Electron affinity
- terbium: 0.13 eV
- lead: 0.36 eV
- tungsten: 0.82 eV
- antimony: 1.05 eV